First-principles data

Zr2FePtSb2 (I-42d) was studied in r2SCAN shifted to the HSE06 gap, where its RI (long-wavelength limit) equals 4.03, its electronic contribution to the dielectric constant equals 16.3, its n at 589 nm equals 5.74, its birefringence Δn at long wavelengths equals 0.032, its birefringence (λ = 589 nm) equals 0.146 and its threshold energy for direct absorption of 1 per micrometer equals 2.08 eV.

LuInI6 (C2) was studied in r2SCAN shifted to the HSE06 gap + SOC, where its RI (long-wavelength limit) equals 2.22, its electronic contribution to the dielectric constant equals 4.93, its n at 589 nm equals 2.44, its birefringence Δn at long wavelengths equals 0.068, its birefringence (λ = 589 nm) equals 0.155 and its threshold energy for direct absorption of 1 per micrometer equals 2.28 eV.

Within r2SCAN shifted to the HSE06 gap, Er2Sn2O7 (Fd-3m) (remark: 4f levels left out) is found to have a RI (long-wavelength limit) of 1.94, an electronic contribution to the dielectric constant of 3.75, a n at 589 nm of 1.97, an Abbe number V_d of 43, a threshold energy for direct absorption of 1 per micrometer of 5.14 eV and a computed onset–gap separation (E_onset − E_gap) of 0.62 eV.

LiAuThTe₃ (Cmcm, orthorhombic) was studied in r2SCAN+rVV10 shifted to the HSE06 gap, where its RI (long-wavelength limit) equals 3.11, its electronic contribution to the dielectric constant equals 9.70, its n at 589 nm equals 3.97, its birefringence Δn at long wavelengths equals 0.110, its birefringence (λ = 589 nm) equals 0.687 and its threshold energy for direct absorption of 1 per micrometer equals 1.44 eV.

KLi₄AlO₄ (P2₁/c, monoclinic) was studied in r2SCAN shifted to the HSE06 gap, where its RI (long-wavelength limit) equals 1.60, its electronic contribution to the dielectric constant equals 2.55, its n at 589 nm equals 1.61, its birefringence Δn at long wavelengths equals 0.013, its birefringence (λ = 589 nm) equals 0.015 and its Abbe number V_d equals 53.

Within r2SCAN shifted to the HSE06 gap + SOC, Fr₃IF₂ (Immm, orthorhombic) is found to have a RI (long-wavelength limit) of 1.68, an electronic contribution to the dielectric constant of 2.83, a n at 589 nm of 1.71, a birefringence Δn at long wavelengths of 0.018, a birefringence (λ = 589 nm) of 0.021 and an Abbe number V_d of 33.

Within r2SCAN shifted to the HSE06 gap, CeTiO₄ (P2/c, monoclinic) is found to have a RI (long-wavelength limit) of 2.39, an electronic contribution to the dielectric constant of 5.69, a n at 589 nm of 2.52, a birefringence Δn at long wavelengths of 0.135, a birefringence (λ = 589 nm) of 0.151 and an Abbe number V_d of 13.

SrTc₂O₈ (R3̄, rhombohedral) was studied in r2SCAN shifted to the HSE06 gap, where its RI (long-wavelength limit) equals 2.00, its electronic contribution to the dielectric constant equals 4.01, its n at 589 nm equals 2.07, its birefringence Δn at long wavelengths equals 0.028, its birefringence (λ = 589 nm) equals 0.034 and its Abbe number V_d equals 20.

ordered CuGa₀.₇₅Al₀.₂₅Se₂ (P1, triclinic) was studied in r2SCAN shifted to the HSE06 gap, where its RI (long-wavelength limit) equals 2.76, its electronic contribution to the dielectric constant equals 7.64, its n at 589 nm equals 3.09, its birefringence Δn at long wavelengths equals 0.010, its birefringence (λ = 589 nm) equals 0.057 and its threshold energy for direct absorption of 1 per micrometer equals 1.66 eV.

LiCrV(P₂O₇)₂ (P1, triclinic) was studied in r2SCAN+U shifted to the HSE06 gap, where its RI (long-wavelength limit) equals 1.77, its electronic contribution to the dielectric constant equals 3.13, its n at 589 nm equals 1.83, its birefringence Δn at long wavelengths equals 0.101, its birefringence (λ = 589 nm) equals 0.123 and its threshold energy for direct absorption of 1 per micrometer equals 2.66 eV.

Within r2SCAN shifted to the HSE06 gap, Fr₂Tl₃F₅ (C2/m, monoclinic) is found to have a RI (long-wavelength limit) of 1.84, an electronic contribution to the dielectric constant of 3.39, a n at 589 nm of 1.90, a birefringence Δn at long wavelengths of 0.025, a birefringence (λ = 589 nm) of 0.043 and an Abbe number V_d of 20.

Within r2SCAN shifted to the HSE06 gap, RaSrAl₄O₈ (Imm2, orthorhombic) is found to have a RI (long-wavelength limit) of 1.67, an electronic contribution to the dielectric constant of 2.79, a n at 589 nm of 1.69, a birefringence Δn at long wavelengths of 0.011, a birefringence (λ = 589 nm) of 0.012 and an Abbe number V_d of 61.

Within r2SCAN shifted to the HSE06 gap, Sr₂RhH₇ (C2/c, monoclinic) is found to have a RI (long-wavelength limit) of 2.02, an electronic contribution to the dielectric constant of 4.07, a n at 589 nm of 2.09, a birefringence Δn at long wavelengths of 0.012, a birefringence (λ = 589 nm) of 0.016 and an Abbe number V_d of 20.

Ag2TeS (Cm) was studied in r2SCAN+rVV10 shifted to the HSE06 gap, where its RI (long-wavelength limit) equals 3.43, its electronic contribution to the dielectric constant equals 11.8, its n at 589 nm equals 3.56, its birefringence Δn at long wavelengths equals 0.838, its birefringence (λ = 589 nm) equals 0.886 and its threshold energy for direct absorption of 1 per micrometer equals 1.35 eV.

Sr(OH)I·4H₂O (P1̄, triclinic) was studied in r2SCAN+rVV10 shifted to the HSE06 gap, where its RI (long-wavelength limit) equals 1.67, its electronic contribution to the dielectric constant equals 2.79, its n at 589 nm equals 1.70, its birefringence Δn at long wavelengths equals 0.020, its birefringence (λ = 589 nm) equals 0.022 and its Abbe number V_d equals 36.

NaBa3US6 (R-3c) was studied in r2SCAN+rVV10 shifted to the HSE06 gap, where its RI (long-wavelength limit) equals 2.22, its electronic contribution to the dielectric constant equals 4.94, its n at 589 nm equals 2.34, its birefringence Δn at long wavelengths equals 0.028, its birefringence (λ = 589 nm) equals 0.032 and its threshold energy for direct absorption of 1 per micrometer equals 3.20 eV.

Within r2SCAN+U shifted to the HSE06 gap, CaLa₂MnO₆ (R3̄, rhombohedral) is found to have a RI (long-wavelength limit) of 2.16, an electronic contribution to the dielectric constant of 4.67, a n at 589 nm of 2.22, a birefringence Δn at long wavelengths of 0.053, a birefringence (λ = 589 nm) of 0.056 and an Abbe number V_d of 25.

Rb2NaPu3O12 (R-3m) was studied in r2SCAN shifted to the HSE06 gap, where its RI (long-wavelength limit) equals 2.14, its electronic contribution to the dielectric constant equals 4.59, its n at 589 nm equals 2.32, its birefringence Δn at long wavelengths equals 0.202, its birefringence (λ = 589 nm) equals 0.372 and its threshold energy for direct absorption of 1 per micrometer equals 2.87 eV.

Within r2SCAN+U shifted to the HSE06 gap, BiMg2FeO6 (R3) is found to have a RI (long-wavelength limit) of 2.17, an electronic contribution to the dielectric constant of 4.71, a n at 589 nm of 2.30, a birefringence Δn at long wavelengths of 0.040, a birefringence (λ = 589 nm) of 0.038 and a threshold energy for direct absorption of 1 per micrometer of 3.06 eV.

Within r2SCAN+rVV10 shifted to the HSE06 gap, C₂₇H₁₈Br₂ (C2, monoclinic) is found to have a RI (long-wavelength limit) of 1.82, an electronic contribution to the dielectric constant of 3.32, a n at 589 nm of 1.88, a birefringence Δn at long wavelengths of 0.158, a birefringence (λ = 589 nm) of 0.185 and an Abbe number V_d of 17.

Rb₂Pb₂TeO₆ (C2/m, monoclinic) was studied in r2SCAN shifted to the HSE06 gap, where its RI (long-wavelength limit) equals 1.99, its electronic contribution to the dielectric constant equals 3.97, its n at 589 nm equals 2.07, its birefringence Δn at long wavelengths equals 0.183, its birefringence (λ = 589 nm) equals 0.210 and its threshold energy for direct absorption of 1 per micrometer equals 3.69 eV.

Within r2SCAN+rVV10 shifted to the HSE06 gap, MgMoO₄ (C2/c, monoclinic) is found to have a RI (long-wavelength limit) of 2.10, an electronic contribution to the dielectric constant of 4.43, a n at 589 nm of 2.16, a birefringence Δn at long wavelengths of 0.228, a birefringence (λ = 589 nm) of 0.250 and an Abbe number V_d of 25. In the lab, MgMoO4 (C2/m) shows a refractive index of 1.83 (powder, at 589 nm, middle principal value, grain immersion in white light).

Within r2SCAN shifted to the HSE06 gap, KH₃P₂O₆ (P2₁/c, monoclinic) is found to have a RI (long-wavelength limit) of 1.56, an electronic contribution to the dielectric constant of 2.42, a n at 589 nm of 1.57, a birefringence Δn at long wavelengths of 0.037, a birefringence (λ = 589 nm) of 0.038 and an Abbe number V_d of 63.

ordered TlMg₀.₅Cd₀.₅Br₃ (R3̄, rhombohedral) was studied in r2SCAN+rVV10 shifted to the HSE06 gap, where its RI (long-wavelength limit) equals 2.05, its electronic contribution to the dielectric constant equals 4.22, its n at 589 nm equals 2.12, its birefringence Δn at long wavelengths equals 0.039, its birefringence (λ = 589 nm) equals 0.043 and its Abbe number V_d equals 20.

C₁₁H₁₅ClN₂O₂ (P2₁/m, monoclinic) was studied in r2SCAN+rVV10 shifted to the HSE06 gap, where its RI (long-wavelength limit) equals 1.82, its electronic contribution to the dielectric constant equals 3.32, its n at 589 nm equals 1.95, its birefringence Δn at long wavelengths equals 0.410, its birefringence (λ = 589 nm) equals 0.615 and its threshold energy for direct absorption of 1 per micrometer equals 2.60 eV.

Within r2SCAN+U+rVV10 shifted to the HSE06 gap, Rb₂TlTiI₆ (P1̄, triclinic) is found to have a RI (long-wavelength limit) of 2.08, an electronic contribution to the dielectric constant of 4.34, a n at 589 nm of 2.27, a birefringence Δn at long wavelengths of 0.055, a birefringence (λ = 589 nm) of 0.137 and a threshold energy for direct absorption of 1 per micrometer of 2.42 eV.

Within r2SCAN+U+rVV10 shifted to the HSE06 gap, K2CaMnBr6 (R-3) is found to have a RI (long-wavelength limit) of 1.77, an electronic contribution to the dielectric constant of 3.12, a n at 589 nm of 1.80, a birefringence Δn at long wavelengths of 0.011, a birefringence (λ = 589 nm) of 0.012 and an Abbe number V_d of 32.

C9H11ClCuN6 (Pmn21) was studied in r2SCAN+rVV10 shifted to the HSE06 gap, where its RI (long-wavelength limit) equals 1.69, its electronic contribution to the dielectric constant equals 2.85, its n at 589 nm equals 1.71, its birefringence Δn at long wavelengths equals 0.166, its birefringence (λ = 589 nm) equals 0.187 and its Abbe number V_d equals 34.

Within r2SCAN+rVV10 shifted to the HSE06 gap, Na2MgUSe4 (P2/m) is found to have a RI (long-wavelength limit) of 2.28, an electronic contribution to the dielectric constant of 5.18, a n at 589 nm of 2.40, a birefringence Δn at long wavelengths of 0.184, a birefringence (λ = 589 nm) of 0.283 and a threshold energy for direct absorption of 1 per micrometer of 2.73 eV.

Cs2HgBr2F2 (I4/mmm) was studied in r2SCAN+rVV10 shifted to the HSE06 gap, where its RI (long-wavelength limit) equals 1.77, its electronic contribution to the dielectric constant equals 3.14, its n at 589 nm equals 1.81, its birefringence Δn at long wavelengths equals 0.166, its birefringence (λ = 589 nm) equals 0.189 and its Abbe number V_d equals 28.

Within r2SCAN shifted to the HSE06 gap, Na₃OsN₃ (Cmcm, orthorhombic) is found to have a RI (long-wavelength limit) of 2.03, an electronic contribution to the dielectric constant of 4.13, a n at 589 nm of 2.11, a birefringence Δn at long wavelengths of 0.341, a birefringence (λ = 589 nm) of 0.368 and an Abbe number V_d of 18.

Within r2SCAN shifted to the HSE06 gap, BiMgTi(PO₄)₃ (R3c, rhombohedral) is found to have a RI (long-wavelength limit) of 1.89, an electronic contribution to the dielectric constant of 3.56, a n at 589 nm of 1.95, a birefringence Δn at long wavelengths of 0.008, a birefringence (λ = 589 nm) of 0.020 and an Abbe number V_d of 16.